Calculated properties

Within r²SCAN+U and HSE06, β-bismuth iron oxide (space group Pnma) (remark: has imaginary modes) is found to have an electronic permittivity of 6.99, a refractive index of 2.64, a birefringence of 0.042, a reflectance below the gap of 0.203, an electronic polarisability of 9.56 Å³ per formula unit and a highest polar longitudinal frequency of 595 cm-1. Measurements on BiFeO3 (R3c) find a refractive index of 2.91 (at 1550 nm, 298 K, polycrystalline film, graded-index model, spectroscopic ellipsometry). Measurements on BiFeO3 (R3c) find a size of the birefringence of 0.34 (at 550 nm, optically negative, 297 K, retardation measured on an oblique cut). β-nickel diarsenate (space group C2/m) was studied in HSE06, where its electronic permittivity equals 3.50, its refractive index equals 1.87, its birefringence equals 0.028, its reflectance below the gap equals 0.092 and its electronic polarisability equals 13.9 Å³ per formula unit.